| Crystal | Symmetry | System | observed | Method | Remark | Result |
|---|---|---|---|---|---|---|
| tetragonal Tl2BaI4 | #139 | - | - | r2SCAN+rVV10 | - | D_calc 6.12 g/cm3; energy relative to the most stable decomposition products 78 meV/atom; energy of cohesion 3.05 eV atom⁻¹ |
| hexagonal ThAu3 | #194 | - | - | DFT-r2SCAN | - | E_form -0.7 eV atom⁻¹ |
| trigonal KNi2CrO6 | #162 | - | - | r2SCAN+rVV10 | - | E_form -1.6 eV atom⁻¹ |
| alpha-chromium oxide hydroxide | #160 | - | CrO(OH) (bracewellite, Pnma): density = 4.286 g/cm³ (X-ray density) | HSE06+D3 | - | theoretical minimum direct band gap 4.93 eV; D_calc 4.17 g/cm3 |
| CaNiAl9 | P63/mmc | - | - | DFT-r2SCAN | - | phonon contribution to the resistivity at T = 300 K along the best-conducting axis 14.45 uOhm cm |
| monoclinic AgMgGaTe3 | #8 | - | - | DFT-r2SCAN | - | D_calc 5.08 g/cm3; energy relative to the most stable decomposition products 29 meV/atom; energy of cohesion 2.92 eV atom⁻¹ |
| orthorhombic CsLiO | #64 | - | - | G₀W₀@r2SCAN (with r2SCAN's spin-orbit coupling added) | - | theoretical minimum direct band gap (G0W0+SOC) 4.34 eV; theoretical minimum direct gap minus fundamental gap from G0W0 with spin-orbit coupling 0.00 eV |
| orthorhombic rubidium tetrafluoroberyllate (Rb2BeF4) | #70 | - | - | DFT-r2SCAN | - | mean energy of the filled rubidium p states -6.98 eV |
| CuAuI2 | I-42d | - | - | DFT-HSE06 | - | theoretical minimum direct band gap 1.52 eV |
| trigonal InSnTe | #156 | wavelength: 300, thickness: 10 | - | PBEsol, from the optical spectrum | - | free-carrier plasma energy 7.15 eV |
| tetragonal MnGaAs2 | #122 | - | - | DFT-r2SCAN | - | E_form -0.3 eV atom⁻¹ |
| BaSi2 | P6/mmm | - | volume = 26.87 Å³/atom (diffraction) | r2SCAN+rVV10 | - | volume 25 Å^3/atom |
| TiAgAl2 | P4/mmm | - | - | DFT-PBEsol | - | volume 16 Å^3/atom |
| hcp Zn | P63/mmc | - | a = 2.66, c = 4.96 Å (hcp), density = 7130 kg/m³, or 7.13 g/cm³ (293 K) | DFT-PBEsol | doubtful: the k-mesh, or the interpolation on it, may be too coarse | unit-cell parameter a 2.637 Å; lattice constant c 4.652 Å; D_calc 7.750 g/cm3; mean nearest-neighbour distance 2.637 Å; shortest center-to-vertex distance in the Zn coordination polyhedron 2.637 Å; d_max from Zn to its first coordination shell 2.780 Å |
| AlB2-type scandium diboride | #191 | - | - | DFT-r2SCAN | - | minimum over directions of the r2SCAN phonon-limited resistivity ρ at 300 K 8.42 uOhm cm; r2SCAN electrical resistivity anisotropy ratio (max/min) 1.11; resistivity due to phonon scattering at 77 K, calculated with Ziman's formula 0.22 uOhm cm; temperature coefficient of resistivity (TCR) due to electron-phonon scattering at 300 K, calculated with r2SCAN 0.56 % per K; r2SCAN Drude scattering time τ at 300 K 18.1 fs; Drude plasma frequency calculated with r2SCAN 5.57 eV |
| Ac3Cu3As4 | C2/m | - | - | r2SCAN+rVV10 | - | volume 24 Å^3/atom |
| orthorhombic YTcGeSi | #63 | - | - | DFT-r2SCAN | - | D_calc 6.39 g/cm3; energy relative to the most stable decomposition products 90 meV/atom; energy of cohesion 5.39 eV atom⁻¹; density of states at the Fermi energy 0.48 per eV per atom |
| Na4OI2 | I4/mmm | - | - | DFT-HSE06 | - | E_form -1.3 eV atom⁻¹ |
| monoclinic AgAuBr2 | #12 | - | - | DFT-HSE06 | - | theoretical energy band gap 2.8 eV |
| orthorhombic SrCaMgIn7 | #25 | - | - | DFT-r2SCAN | - | D_calc 5.67 g/cm3; energy relative to the most stable decomposition products 39 meV/atom; energy of cohesion 2.61 eV atom⁻¹; density of states at the Fermi energy 0.27 per eV per atom |
| natisite-type lithium titanium silicate | - | - | - | G₀W₀@r2SCAN | - | theoretical minimum direct gap minus fundamental gap from G0W0, excluding exciton binding 0.35 eV |
| tetragonal TiRh2Be | #123 | - | - | DFT-r2SCAN | - | E_form -0.8 eV atom⁻¹ |
| MoCo2 | Fd-3m | - | - | DFT-PBEsol | doubtful | E_form 0.0 eV atom⁻¹ |
| monoclinic NiRuSb2 | #11 | - | - | r2SCAN+rVV10 | - | E_form -0.2 eV atom⁻¹ |